Bi₂O₃ (P1̄, #2), spin polarization neglected by r2SCAN+rVV10 -> volume per atom 16.3 Å³/atom; vs lab value: Bi2O3 (P-421c): volume = 16.88 Å³/atom (diffraction)
Ga₃Al₄As₄Sb₃ (R3m, #160) by r2SCAN -> volume per atom 25.4 Å³/atom
BaIrRhO₆ (P312, #149) by r2SCAN -> volume per atom 14.9 Å³/atom
chalcopyrite ZnSnAs₂ by PBEsol -> volume per atom 25.0 Å³/atom; vs lab value: volume = 25.04 Å³/atom (diffraction)
GdPd₅As (P4/mmm, #123) by r2SCAN -> volume per atom 17.1 Å³/atom
MgIr₃Al₂ (Cmmm, #65) by r2SCAN -> volume per atom 13.7 Å³/atom
rutile MgF₂ (P4₂/mnm, #136) by AM05 -> volume per atom 11.2 Å³/atom; vs lab value: volume = 10.73 Å³/atom (diffraction)
Rb₂ZrTe₃ (P2₁/c, #14) by r2SCAN+rVV10 -> volume per atom 38.0 Å³/atom
InGaZnO₄ (R3m, #160), under biaxial strain of +3% in the (112̄0) plane by r2SCAN -> volume per atom 12.1 Å³/atom
LaMgAg₂ (R3̄m, #166) by r2SCAN -> volume per atom 24.1 Å³/atom
Pb₂Zn₂S₃Te (Amm2, #38), P = 2 GPa by HSE06 -> volume per atom 26.9 Å³/atom
CoAsS (Pca2₁, #29) by PBEsol -> volume per atom 13.9 Å³/atom; vs lab value: volume = 14.49 Å³/atom (diffraction)
zircon-type DyVO₄ by r2SCAN -> volume per atom 13.2 Å³/atom; vs lab value: volume = 13.42 Å³/atom (diffraction)
Se (P4₁, #76) by r2SCAN+rVV10 -> volume per atom 28.5 Å³/atom; vs lab value: Se (P21/c): volume = 29.81 Å³/atom (299 K, diffraction)
Ti3O5 (C2/c) by r2SCAN+U -> volume per atom 13.0 Å³/atom; vs lab value: Ti3O5 (Cmcm): volume = 10.77 Å³/atom (diffraction)
Ti₄Mn₄Co₄SnGe₃ (P4̄3m, #215) by MACE-MPA-0 (machine-learned potential) -> volume per atom 13.0 Å³/atom
Fe₃Ga₂Al (P4/mmm, #123) by PET-OMat-S (machine-learned potential) -> volume per atom 12.0 Å³/atom
Sr₆Pt₂Pd (P3̄1m, #162) by r2SCAN -> volume per atom 37.8 Å³/atom
PbGe₅ (Cm, #8) by PBEsol -> volume per atom 25.7 Å³/atom
Zn₄SSe₃ (P3m1, #156), P = 3 GPa by HSE06 -> volume per atom 21.4 Å³/atom
Zr3Ni2CuAl3 (P-62m) by r2SCAN -> volume per atom 16.1 Å³/atom
AgAlSe2 (R3m) by PBEsol+D3(BJ) -> volume per atom 23.9 Å³/atom; vs lab value: AgAlSe2 (I-42d): volume = 23.83 Å³/atom (diffraction)
DyNiSb (F4̄3m, #216) by r2SCAN+D3 -> volume per atom 20.6 Å³/atom; vs lab value: volume = 20.92 Å³/atom (diffraction)
Cs₅Rb₃Br₈ (R3̄m, #166) by r2SCAN+rVV10 -> volume per atom 44.4 Å³/atom